DFT results

formula	symmetry	case	functional	ΔE$_{f}$ [eV per atom]	observed
monoclinic double perovskite Sr$_{2}$YbNbO$_{6}$	-	-	PBE0	-3.2	-
RuSe2	P42/mnm	-	GAM	0.2	RuSe2 (Pa-3): formation enthalpy = -38.6 kcal/mol (298 K)
orthorhombic lead bromide	-	-	BLYP	-1.0	formation enthalpy = -66.2 kcal/mol (PbCl2 type, 298 K)
HfZrN	Cmmm	-	DFT-r2SCAN	-1.4	-
YMoN3	Pna21	-	DFT-r2SCAN	-1.1	-
tetragonal intermetallic ScNb$_{2}$Rh$_{9}$	P4/mmm	-	DFT-PBEsol	-0.6	-
tetragonal barium strontium indium iodide (BaSrIn$_{4}$I$_{8}$)	I$\bar{4}$	-	r2SCAN+rVV10	-1.1	-
hexagonal Y$_{4}$ZnC$_{2}$Bi	P$\bar{6}$m2	-	DFT-r2SCAN	-0.5	-
orthorhombic tantalum disulfide	Fmm2	Cmm2 symmetry before relaxation	rVV10	-1.1	TaS2 (P63/mmc): formation enthalpy = -354 kJ/mol (powder, Kubaschewski's thermochemical tables)
hexagonal francium indium telluride (FrInTe$_{2}$)	P6$_{3}$/mmc	-	MS0	-0.6	-
CaSnSiO5	C2/c	-	r2SCAN+rVV10, corrected for spin-orbit coupling	-2.8	-
hexagonal lanthanum iodide	P6$_{3}$/m	-	DFT-PBEsol	-1.8	LaI3 (Cmcm): formation enthalpy = -657.3 kJ/mol (298 K)
SnTeS4	P2/m	-	r2SCAN+rVV10+SOC	-0.3	-
CaZnIn	C2/m	-	DFT-r2SCAN	-0.5	-
rhombohedral Mg$_{4}$ZnS$_{4}$Se	R3m	-	SevenNet-0 (machine-learned potential)	-1.3	-
orthorhombic rubidium nickel vanadium sulfide (Rb$_{2}$NiVS$_{4}$)	Fddd	-	r2SCAN+rVV10	-1.2	-
tetragonal Cu$_{3}$AsS$_{4}$	I$\bar{4}$2m	-	DFT-r2SCAN	-0.3	Cu3AsS4 (enargite, Pmn21): formation enthalpy = -179 kJ/mol (298.15 K)
hexagonal barium calcium aluminum silicide (Ba$_{2}$Ca$_{3}$Al$_{5}$Si$_{5}$)	P$\bar{6}$m2	-	DFT-r2SCAN	-0.5	-
monoclinic intermetallic Zr$_{2}$Pd$_{3}$Au$_{2}$	C2/m	-	DFT-r2SCAN	-0.8	-
trigonal KAg$_{3}$CdC$_{6}$N$_{6}$	P312	-	SevenNet-0 (machine-learned potential)	0.2	-
RuPdNi2B2	Fmm2	-	DFT-r2SCAN	-0.1	-
tetragonal HfTi$_{2}$VCN$_{3}$	P4/mmm	-	DFT-r2SCAN	-1.5	-
tetragonal niobium nitride	I4$_{1}$md	-	DFT-r2SCAN	-1.3	NbN (phase not stated): formation enthalpy = -59 kcal/mol, or -1.28 eV/atom (298 K)
monoclinic niobium triselenide	P2$_{1}$/m	-	DFT-r2SCAN	-0.8	-